First-principles data

We ran PET-OMAD-S (machine-learned potential) on hexagonal Na3Sb in P63/mmc and found that its absolute entropy at 298.15 K is 169.88 J/(mol K). In the lab, it shows a standard entropy of 176.2 J/(mol K) (298 K).

We ran DFT-r2SCAN on tetragonal HfTiPd2Cu2In2 in P-4m2 and found that its E above hull is 21 meV/atom, its cohesive energy (E_coh) is 4.42 eV per atom, its density of states at the Fermi energy is 0.42 per eV per atom, its bare electronic specific heat coefficient γ is 7.92 mJ/(mol K²), its D_calc is 10.15 g/cm3 and its formation energy per atom including spin-orbit coupling is -0.440 eV per atom.

When triclinic NaLiB2N2H10 in P-1 is calculated with DFT-r2SCAN, the S_vib(50 K) is 14 J/(mol K), the S_vib(100 K) is 48 J/(mol K), the S_vib(200 K) is 117 J/(mol K), the S_vib(298 K) is 176 J/(mol K), the S_vib(600 K) is 320 J/(mol K) and the S_vib(1000 K) is 464 J/(mol K).

We ran DFT-r2SCAN on orthorhombic Zr6RhS2 in Pnnm and found that its E above hull is 2 meV/atom, its cohesive energy (E_coh) is 6.09 eV per atom, its density of states at the Fermi energy is 0.71 per eV per atom, its bare electronic specific heat coefficient γ is 14.94 mJ/(mol K²) and its D_calc is 6.77 g/cm3.

When orthorhombic Na2HgF6 in Pnnm is calculated with harmonic phonons (r²SCAN, with PBEsol's Born charges), the vibrational entropy S_vib at 298 K (r2SCAN) is 270.0 J/(mol K), the constant-volume heat capacity at 298 K (r2SCAN, harmonic approximation) is 199.8 J/(mol K), the highest optical phonon frequency at the Gamma point calculated with r2SCAN without LO/TO splitting is 483 1/cm, the r2SCAN most negative phonon frequency (0 if no imaginary modes) is 0 1/cm, the min. optical phonon freq. at Γ (DFT-r2SCAN, neg. if imag.) is 44 1/cm and the average phonon frequency (r2SCAN) is 222 1/cm.

We ran PBEsol+DMFT on tetragonal CoNi4 in I4/m (+1.5% [110]/[001] shear strain) and found that its γel is 129.80 mJ/(mol K²).

When hexagonal YRh2Cu3 in P6/mmm is calculated with DFT-r2SCAN, the E above hull is 95 meV/atom, the cohesive energy (E_coh) is 4.74 eV per atom, the density of states at the Fermi energy is 0.86 per eV per atom, the bare electronic specific heat coefficient γ is 12.18 mJ/(mol K²) and the D_calc is 8.75 g/cm3.

When cubic Ti4V4Fe15Si9 in F-43m is calculated with r²SCAN, harmonic, the edge wavenumber ratio ν_high/ν_low for the first gap in the r2SCAN lattice vibration spectrum (1 in the absence of a gap) is 1, the vibrational zero-point energy at the r²SCAN level is 48.6 meV/atom and the vibrational entropy S_vib at 298 K (r2SCAN) is 710 J/(mol K).

We ran DFT-r2SCAN on USc2C3 in Immm and found that its E above hull is 0.0 meV/atom, its cohesive energy (E_coh) is 6.64 eV per atom, its density of states at the Fermi energy is 0.10 per eV per atom, its bare electronic specific heat coefficient γ is 1.50 mJ/(mol K²), its D_calc is 7.32 g/cm3 and its formation energy per atom including spin-orbit coupling is -0.620 eV per atom.

We ran PBEsol+DMFT on rhombohedral FeMn3Ni3 in R3m and found that its γel is 39.067 mJ/(mol K²).

We ran r²SCAN+rVV10 on amorphous Ge5Sb27Te56S12 (at.%) (remark: a learned potential made the glass) and found that its S_vib at T = 300 K is 5.75 k_B per atom and its phonon zero-point energy is 20.2 meV/atom.

When tetragonal NbPt5Al in P4/mmm is calculated with DFT-r2SCAN, the E above hull is 12 meV/atom, the cohesive energy (E_coh) is 6.28 eV per atom, the density of states at the Fermi energy is 0.22 per eV per atom, the bare electronic specific heat coefficient γ is 3.64 mJ/(mol K²), the D_calc is 16.4 g/cm3 and the formation energy per atom including spin-orbit coupling is -0.756 eV per atom.

When tetragonal Pd4CuIn3 in P4/mmm is calculated with DFT-r2SCAN, the E above hull is 38 meV/atom, the cohesive energy (E_coh) is 3.91 eV per atom, the density of states at the Fermi energy is 0.31 per eV per atom, the bare electronic specific heat coefficient γ is 5.92 mJ/(mol K²) and the D_calc is 10.59 g/cm3.

When cubic Cu7Al in Fm-3m is calculated with DFT-r2SCAN, the E above hull is 9 meV/atom, the cohesive energy (E_coh) is 3.95 eV per atom, the density of states at the Fermi energy is 0.25 per eV per atom, the bare electronic specific heat coefficient γ is 4.72 mJ/(mol K²) and the D_calc is 8.32 g/cm3.

We ran PBEsol+DMFT on Hf4Mo in R-3m and found that its γel is 9.730 mJ/(mol K²).

When CuInSn in F-43m is calculated with PET-OMAD-S (machine-learned potential), the lowest optical phonon frequency at Γ (imaginary shown as negative) is 121.8 1/cm, the average linear thermal expansion coefficient at 300 K is 21.72 ×10⁻⁶ K⁻¹, the Grüneisen parameter at 300 K is 2.203, the molar heat capacity at constant pressure and 300 K is 76.08 J/(mol K) and the absolute entropy at 298.15 K is 130.05 J/(mol K).

When orthorhombic Hf3MoC4 in Cmmm is calculated with PBEsol+DMFT, the γel is 7.872 mJ/(mol K²).

When a thin (0001)-oriented layer of Pt3Au2 (parent-cubic {111} orientation, thickness of about 12 Å, with replacement of the outermost platinum by palladium) is calculated with PBEsol+DMFT, the γel is 9.970 mJ/(mol K²).

When cubic CrRh3 in Pm-3m is calculated with PBEsol+DMFT, the γel is 29.836 mJ/(mol K²).

We ran PBEsol+DMFT on trigonal TaCo2Sb2 in P-3m1 and found that its γel is 9.410 mJ/(mol K²).

When amorphous Al68Mg32 oxide is calculated with r²SCAN+rVV10 (remark: a learned potential made the glass), the S_vib at T = 300 K is 1.68 k_B per atom and the phonon zero-point energy is 86.3 meV/atom.

We ran DFT-r2SCAN on tetragonal Ti4IrAu in P4/mmm and found that its E above hull is 30 meV/atom, its cohesive energy (E_coh) is 5.45 eV per atom, its density of states at the Fermi energy is 0.47 per eV per atom, its bare electronic specific heat coefficient γ is 6.72 mJ/(mol K²), its D_calc is 9.94 g/cm3 and its formation energy per atom including spin-orbit coupling is -0.579 eV per atom.

We ran DFT-r2SCAN on triclinic TlMn3S5 in P-1 and found that its E above hull is 0.0 meV/atom, its cohesive energy (E_coh) is 3.79 eV per atom, its density of states at the Fermi energy is 0.12 per eV per atom, its bare electronic specific heat coefficient γ is 2.61 mJ/(mol K²), its D_calc is 4.89 g/cm3 and its formation energy per atom including spin-orbit coupling is -0.823 eV per atom.

When a thin (100)-oriented layer of TaSiP (approximately 8 Å thick, indexed in the ordered unit cell, with V on the outermost Ta sites) is calculated with PBEsol+DMFT, the γel is 7.152 mJ/(mol K²).

When orthorhombic IrZn6 in Cmmm is calculated with DFT-r2SCAN, the E above hull is 23 meV/atom, the cohesive energy (E_coh) is 2.47 eV per atom, the density of states at the Fermi energy is 0.29 per eV per atom, the bare electronic specific heat coefficient γ is 4.83 mJ/(mol K²), the D_calc is 9.35 g/cm3 and the formation energy per atom including spin-orbit coupling is -0.184 eV per atom.

We ran DFT-r2SCAN on hexagonal lanthanum oxyselenide (La2O2Se) in P63/mmc and found that its S_vib(50 K) is 13.0 J/(mol K), its S_vib(100 K) is 46.0 J/(mol K), its S_vib(200 K) is 104.5 J/(mol K), its S_vib(298 K) is 147.0 J/(mol K), its S_vib(600 K) is 229.0 J/(mol K) and its S_vib(1000 K) is 291.5 J/(mol K).

We ran DFT-r2SCAN on cubic trimanganese silicide (Mn3Si) in Pm-3n and found that its E above hull is 111 meV/atom, its cohesive energy (E_coh) is 3.76 eV per atom, its density of states at the Fermi energy is 0.64 per eV per atom, its bare electronic specific heat coefficient γ is 6.08 mJ/(mol K²) and its D_calc is 6.29 g/cm3. Experimentally, Mn3Si (Fm-3m) has a Sommerfeld coefficient of 68.8 mJ/(mol K²) (roughly, at low temperatures, from the heat capacity, on a polycrystal). Experimentally, Mn3Si (high temperature form) has a density of 6.6 g/cm³ (pycnometry).

When Mn3O5F in C2/m is calculated with r²SCAN+U, the E above hull is 43 meV/atom, the density of states at the Fermi energy is 0.19 per eV per atom, the bare electronic specific heat coefficient γ is 3.96 mJ/(mol K²) and the D_calc is 4.95 g/cm3.

When a thin (100)-oriented layer of SmCoGe (thickness ≈ 11 Å, Si substituted for the outermost Ge) is calculated with PBEsol+DMFT, the γel is 4.947 mJ/(mol K²).

When monoclinic CuPdTe3 in P21/m is calculated with r²SCAN+rVV10, the E above hull is 94 meV/atom, the cohesive energy (E_coh) is 3.36 eV per atom, the density of states at the Fermi energy is 0.40 per eV per atom, the bare electronic specific heat coefficient γ is 4.70 mJ/(mol K²), the D_calc is 7.28 g/cm3 and the formation energy per atom including spin-orbit coupling is -0.139 eV per atom.

When orthorhombic Fe3AlB4 in Pmmm is calculated with PBEsol+DMFT, the γel is 51.648 mJ/(mol K²).

We ran DFT-r2SCAN on Sc6BS5 in C2/m and found that its E above hull is 0.0 meV/atom, its cohesive energy (E_coh) is 5.69 eV per atom, its density of states at the Fermi energy is 0.38 per eV per atom, its bare electronic specific heat coefficient γ is 10.8 mJ/(mol K²) and its D_calc is 3.51 g/cm3.